Simulation summary

Compound	Space group	Case	Method	Remark	Result	experiment
As2 Cs1 Rh2	No. 139	-	r²SCAN	metallic, and in good metals electrons carry most of the heat	bulk over shear modulus 1.50; longitudinal sound speed 3.82 km/s; transverse sound speed 2.26 km/s; mean sound speed 2.51 km/s; Debye temperature 259 K; minimum lattice thermal conductivity 0.56 W/(m K)	-
MgZrPd2Al2	P-3m1	-	r²SCAN	-	shear modulus 48.0 GPa; Young's modulus 127 GPa; Poisson ratio 0.32; density 6.27 g/cm³; hydrostatic bulk modulus 116 GPa; universal anisotropy index 0.36	-
Co5 In3	No. 229	-	r²SCAN	-	density 9.376 g/cm³; mean distance to the nearest neighbour 2.639 Å; lattice constant a 6.095 Å; mean distance from In to its 8 nearest neighbours 2.639 Å	-
ordered AgGa0.5Al0.5Se2	No. 82	-	full matrix elements in PBEsol, on HSE06's bands	-	electron mobility from full matrix elements 780 cm²/(V s)	-
Ge1 Ru4 Zr3	No. 229	-	rev-vdW-DF2	-	formation energy -0.60 eV/atom	-
Ni1 Pt2 Sc1	No. 123	-	LDA	-	formation energy -0.92 eV/atom	-
orthorhombic germanium monosulfide	-	-	r2SCAN+rVV10	-	volume 21.1 Å³/atom	volume 20.54 Å³/atom (diffraction)
luzonite-type In0.25Ga0.75As	-	self-trapped hole	r2SCAN+rVV10	no self-trapped carrier was found	trapping energy 0.00 eV	-